Simulation summary

Within DFT (r2SCAN), orthorhombic Rh2HfSi [Cmcm] (remark: metallic, and in good metals electrons carry most of the heat) is found to have a B/G of 3.21, a v_l of 5.22 km/s, a transverse sound velocity of 2.45 km/s, a v_m of 2.76 km/s, a θ_Debye of 332 K and a lower limit of lattice thermal conductivity of 0.92 W/mK.

As measured, Sr3Ti2O7 (I4/mmm) has an optical gap of 3.22 eV (taken as an indirect gap, at an unstated temperature, by photocurrent spectroscopy). Within r2SCANh, Ruddlesden–Popper Sr3Ti2O7 [I4/mmm] is found to have a computed E_g^dir of 3.49 eV, a computed electronic band gap E_g with SOC included of 3.21 eV, a crystallographic density D_x of 5.08 g/cm^3 and a ΔE vs. competing phases of -2 meV per atom.

monoclinic CaInSn [P21/c] was studied in DFT (r2SCAN), where its In 5s electron count per atom (filled states) equals 1.2, its barycentre of the filled part of the In 5s band referenced to the Fermi energy equals -6.30 eV, its In 5p electron count per atom (filled states) equals 2.3, its barycentre of the filled part of the In 5p band referenced to the Fermi energy equals -3.35 eV, its Sn 5s electron count per atom (filled states) equals 1.5 and its barycentre of the filled part of the Sn 5s band referenced to the Fermi energy equals -7.46 eV.

Within DFT (r2SCAN), the (001) surface of BaMg2Si2O7 [C2/c] (ending in MgO over O) is found to have an occupied surface-state energy relative to the VBM of 0.48 eV, a surface LUMO depth below the bulk conduction band minimum of 0.71 eV and a mean in-plane tensile surface stress of 0.6 N/m.

Within DFT (PBEsol), tetragonal Sr4SnTe5 [I4/mmm] (-0.75% uniaxial strain along [001]) (remark: without LO-TO splitting) is found to have a top zone-centre optical mode of 146 cm^-1.

orthorhombic CsRb2AgF5 [Immm] was studied in hybrid DFT (HSE06), where its computed energy band gap equals 1.02 eV.

Al_i in monoclinic calcium monoaluminate [P21/m] was studied in r2SCAN with HSE06 band edges, where its (−1/0) charge transition level above the VBM equals 6.58 eV and its (−1/0) charge transition level below the CBM equals 0.30 eV.

Within r2SCAN+rVV10, C_i in orthorhombic In4As3P [Pmm2] (remark: may include the filling of a band) is found to have a single-atom carbon binding energy in the host of -4.23 eV.

triclinic Ag14Sn2Te9 [P-1] was studied in r2SCAN+rVV10, where its effective hole mass along a direction 20° from the a axis equals 0.42 m_e, its hole effective mass at 11° from the normal to the ac plane equals 0.60 m_e and its hole effective mass at 17° from the normal to the ab plane equals 1.6 m_e.

Within DFT (r2SCAN), orthorhombic Ca3ZnO4 [Cmmm] (-2.4% uniaxial strain along [001], other dimensions held) is found to have a lowest q = 0 optical phonon frequency ν_opt (minus sign if imaginary) of -38.05 cm^-1, a mean electronic dielectric constant ε_∞ of 3.858 and a direction-averaged n(0) of 1.964.

Within PBEsol+DMFT, Ti5Cu6Al [Immm] is found to have a maximum PM-phase persistent d-shell moment of 0.727 μB, a largest instantaneous d-shell moment m_inst of 1.761 μB and a quasiparticle mass enhancement of 1.505.

NpIr3B2 [P6/mmm] was studied in DFT (r2SCAN), where its N(E_F) with SOC equals 0.41 per eV per atom.

Experiment gives unstrained CdS (P63mc) a volume of 25.12 Å³/atom (diffraction). hexagonal cadmium monosulfide (+1.5% biaxial strain in the (0001) plane) was studied in DFT (PBEsol), where its volume equals 25.1 Å^3/atom.

Electrons as charge carriers in monoclinic C6H4CdN4S2 [P21/m] was studied in HSE06 + spin-orbit coupling, where its peak τ-scaled power factor σS²/τ at 300 K equals 8.9 ×10¹⁰ W/(m K² s), its peak τ-scaled power factor σS²/τ at 600 K equals 10 ×10¹⁰ W/(m K² s) and its peak τ-scaled power factor σS²/τ at 900 K equals 9.2 ×10¹⁰ W/(m K² s).

Within DD-RSH-CAM, trigonal In2ZrCl6 [P-3m1] (on the lattice of In2TiCl6) is found to have a computed energy band gap of 3.96 eV.

triclinic Cs2HgB9Se9 [P-1] was studied in DFT (r2SCAN), where its electron DOS effective mass equals 0.74 m_e, its effective DOS N_c (T = 300 K) equals 1.6e+19 per cm³, its energy of the next conduction band above the lowest one equals 0.21 eV, its m_h equals 3.1 m_e, its valence-band density-of-states effective mass equals 5.0 m_e and its effective density of states in the valence band at 300 K equals 2.8e+20 per cm³.

Within HSE06 + spin-orbit coupling, electrons as charge carriers in monoclinic LiB2N2H11 [P21/c] is found to have a thermopower at 300 K for a doping level of 1e+18 cm⁻³ of -611 uV/K, a thermopower at 300 K for a doping level of 1e+19 cm⁻³ of -414 uV/K, a thermopower at 300 K for a doping level of 1e+20 cm⁻³ of -232 uV/K and a thermopower at 300 K for a doping level of 1e+21 cm⁻³ of -77 uV/K.

Within r2SCAN+rVV10, trigonal KAgReCl6 [P-31c] is found to have a mean Bader charge on potassium atoms of 0.87 e, a mean Bader charge on silver atoms of 0.63 e, a mean Bader charge on rhenium atoms of 1.85 e and a mean Bader charge on chlorine atoms of -0.56 e.

In the lab, Na2MoO4 (Fd-3m) shows a formation enthalpy of -1466 kJ/mol, or -2.171 eV/atom (powder, 298.15 K, solution calorimetry in NaOH solution). Within PBE0, alpha-disodium molybdate is found to have a formation energy per atom of -2.08 eV atom⁻¹.

monoclinic Tl8Se3Br2 [C2/m] was studied in r2SCAN+rVV10, where its bromine 4p band centre (filled states only, valence band top at zero) equals -3.06 eV.

Within DFT (r2SCAN), orthorhombic HfSn2GeO8 [Cmm2] is found to have a computed E_g^dir of 2.582 eV.

Within r2SCAN+rVV10, Cu(001) on TiO2(101) (anatase structure) (remark: this method failed a lab check: a work of adhesion's change between two substrates) is found to have an interfacial cleavage energy of 1.03 J/m^2, a W_adh (upper limit 2 × metal surface energy) of 1.03 J/m^2 and a wetting angle of 119 deg.

Within r2SCAN+rVV10, monoclinic C4H6N4O [P21/c] is found to have a H–N nearest-neighbor distance of 1.01 Å, a C–H nearest-neighbor distance of 1.08 Å, a C–O nearest-neighbor distance of 1.25 Å and a C–N nearest-neighbor distance of 1.33 Å.

Within DFT (PBEsol), rhombohedral Eu2IrPt3 [R-3m] is found to have a total magnetic moment per atom of 2.28 μ_B/atom.

Within r2SCAN + spin-orbit coupling, monoclinic Na2PbRh2O6 [C2/m] is found to have a VB spin splitting of 0.00 meV, a linear-in-k valence-band spin-splitting parameter of 0.00 eV Å, a conduction-band spin splitting Δ_c of 0.00 meV and a CB spin-splitting coefficient α of 0.00 eV Å.

Within DD-RSH-CAM, Al on Si's site in Si2ON2 [Cmc21] (remark: further charges may be stable) is found to have a PL band width W(300 K) for electron capture by the 0 state of 0.84 eV.

Within r2SCAN shifted to the HSE06 gap + spin-orbit coupling, SrBiSe2F [P4/nmm] is found to have a computed blueshift of the absorption onset from the bandgap of 0.00 eV, a 589 nm absorption coefficient due to k-conserving transitions of 64 per μm and an ideal solar conversion efficiency of a 0.5 micron thick PV cell without phonon-assisted absorption of 15.2 %.

Within hybrid DFT (HSE06), wurtzite CdSe [P63mc] is found to have a lowest q = 0 optical phonon frequency ν_opt (minus sign if imaginary) of 36.78 cm^-1.

a film of Hf3Te2(001) [I4/mmm] on Mo(100) [Im-3m], coincidence cell 3 was studied in r2SCAN+rVV10, where its work of separation (WoS) equals 1.79 J/m^2, its minimum atom–atom distance between film and substrate equals 2.65 Å and its contact potential difference V_CPD equals 0.171 eV.

Within HSE06 + spin-orbit coupling, spinel CuInSnS4 [Imma] is found to have a thermoelectric power of the undoped crystal at 900 K with density-of-states scattering of -734 uV/K.

Rb2EuCl4 [I4/mmm] was studied in r2SCAN+rVV10, where its Eu–Cl nearest-neighbor distance equals 2.75 Å and its Rb–Cl nearest-neighbor distance equals 3.15 Å.

monoclinic Mg3AuBi [P21/m] was studied in DFT (r2SCAN), where its interband ε_2 at 0.5 eV equals 37, its interband ε_2 at 0.75 eV equals 33, its interband ε_2 at 1 eV equals 26, its interband ε_2 at 1.25 eV equals 24, its interband ε_2 at 1.5 eV equals 25 and its interband ε_2 at 2 eV equals 24.